Calculated properties

## normal spinel MgAl2O4, -0.8% axial strain in the [110] direction
r2SCAN results
strain energy: 0.597 meV per atom
tension-positive uniaxial stress: -2.372 GPa

## BaCa2Si3O9 (space group P-1)
r²SCAN+U, scaled to measurement results
Mn²⁺ luminescence energy from r2SCAN+U: 2.14 eV

## ordered Mg0.8Zn0.2S0.2Se0.8 (space group P1, no. 1), uniaxial ε_[001] = -3%, ε_⊥ = 0
HSE06 results
mean nearest-neighbour distance: 2.445 angstrom
shortest center-to-vertex distance in the S coordination polyhedron: 2.354 angstrom
longest S–neighbour distance in the first coordination sphere: 2.444 angstrom

## β-Ga2O3(001)–CuTe interface
r²SCAN with HSE06 band edges results
remark: this method failed its lab check
n-SBH: 1.19 eV
p-SBH: 2.99 eV

## CaIn3Bi2 (space group C2/c, no. 15)
r²SCAN+rVV10 results
optical dielectric constant (real part, 633 nm): -20
imaginary relative permittivity (2nk) at 633 nm: 27

## Mg4Zn3CdSe8 (space group C2)
r²SCAN+rVV10 results
theoretical band gap: 2.3 eV

## Ti2IrB2 (space group P4/mbm, no. 127)
r2SCAN results
average imaginary part of the interband relative permittivity (800–2500 nm): 28

## Fe3Cr2P6TeO24 (space group R3)
r²SCAN+U results
magnetic moment: 0.0 μ_B/atom

## Zr6SnSb (space group Amm2, no. 38)
r2SCAN results
interband part of Im ε(ω) at a photon energy of 0.5 eV: 65
interband part of Im ε(ω) at a photon energy of 0.75 eV: 49
interband part of Im ε(ω) at a photon energy of 1 eV: 43
interband part of Im ε(ω) at a photon energy of 1.25 eV: 30
interband part of Im ε(ω) at a photon energy of 1.5 eV: 25
interband part of Im ε(ω) at a photon energy of 2 eV: 23

## Fd-3m Si(110) on Cmcm Gd3NbO7(100), fit 2
r²SCAN+rVV10 with HSE06 band edges results
remark: 4f levels left out
barrier height for holes going from Si to Gd3NbO7: 3.38 eV
barrier height for electrons going from Gd3NbO7 to Si: 0.241 eV

## LaCu3Fe4O12 (space group Im-3, no. 204)
r²SCAN+U results
pressure derivative of the highest mode frequency: 4.2 cm-1/GPa
mode gamma of the highest-energy phonon: 1.46
minimum of −∂ln ω_i/∂ln V over modes with ω_i ≥ 50 cm-1: 0.5
incompressibility: 206 GPa
experiment: bulk modulus 133 GPa (volume against hydrostatic pressure)

## rock salt RbF
r2SCAN results
electron density-of-states effective mass: 0.48 mₑ
effective DOS N_c (T = 300 K): 8.4e+18 per cm³
energy offset of the second conduction band from the first: 4.05 eV
hole mass: 3.7 mₑ
m_h* (DOS): 21 mₑ
effective density of states for holes at T = 300 K: 2.3e+21 per cm³

## KBaYSi2O7 (space group P2_1/c, no. 14), F-on-O substitution (FO), 4e site (0.26, 0.54, 0.63)
HSE06 results
(+1/-1) transition level above the valence band: 5.31 eV
(+1/-1) transition level below the conduction band: 1.18 eV

## CsFeCl4 (space group Pnma, no. 62), (001)-oriented surface, terminated by Cl over Cl and CsCl2
r²SCAN+U+rVV10 results
γ_surf: 0.1 J m-2

## Sr2Co(BO3)2 (space group C2/m, no. 12)
GW (G₀W₀@r²SCAN) results
theoretical minimum vertical gap between the valence and conduction bands: 4.46 eV
theoretical E_g^SOC: 4.46 eV
quasiparticle weight at the valence band maximum: 0.72
Z factor at the conduction band edge: 0.70
experiment: band gap 3.5 eV (powder, UV-vis diffuse reflectance)

## Mg2TiIr3 (space group Cmmm)
r2SCAN results
Drude plasma energy ħΩ_p: 5.53 eV
root-mean-square Fermi velocity: 8.16 ×10⁵ m/s
bulk resistivity × electron mean free path: 13.8 ×10⁻¹⁶ Ω m²
ω_p,min: 5.25 eV
Drude plasma energy (maximum over directions): 5.73 eV
resistivity–mean free path product along the best axis: 13.3 ×10⁻¹⁶ Ω m²

## C10H16N6S (space group P-1, no. 2)
r²SCAN+rVV10 results
effective hole mass along a direction 4 degrees from the crystallographic b axis: 12 mₑ
m* of holes at 8° from the normal to (001): 28 mₑ
m* of holes at 8° from the a-axis: 35 mₑ

## Na4Sn4(C2O4)3F6 (space group P-1, no. 2)
r²SCAN shifted to the HSE06 gap results
n(0): 1.78
ε_∞: 3.15
n at 589 nm: 1.83
optical birefringence (λ → ∞): 0.314
birefringence (λ = 589 nm): 0.363
Abbe no.: 18

## Ti6CrSb2 (space group P-62m)
r2SCAN results
compression modulus: 109 GPa

## ZrCu4Zn (space group F-43m, no. 216)
r2SCAN results
density: 8.39 g/cc
energy above the convex hull of competing phases: -1 meV per atom
crystal binding energy relative to isolated atoms: 3.97 eV per atom
electronic DOS g(E_F): 0.18 per eV per atom

## Zr4B2SnGe (space group P-6m2)
HSE06 results
density of states N(E) averaged over approximately E_F ± 0.2 eV: 0.237 states/eV per atom

## DyMoO4Br (space group P-1, no. 2)
r2SCAN results
ε_∞: 3.78
vibrational part of the static dielectric constant: 7.07
n: 1.94
birefringence Δn: 0.106
normal-incidence reflectivity from ε_∞: 0.103
α_el: 14.2 Å³ per formula unit

## SrSeO4 (space group P2_1/c, no. 14), F-on-O substitution (FO), defect on 4e at 0.33, 0.61, 0.02, at the chemical potentials of the phases the host would decompose to
r²SCAN with HSE06 band edges results
defect formation energy of the +1 charge state for E_F at the valence band edge: -1.24 eV
defect formation energy of the 0 charge state for E_F at the valence band edge: 1.07 eV
defect formation energy of the -1 charge state for E_F at the valence band edge: 4.42 eV

## Na2Li2B2O5 (space group Cmcm, no. 63), (110)-oriented surface, terminated by half a layer of Na over Na
r2SCAN results
outward relaxation of surface Na atoms relative to the slab center: -0.28 angstrom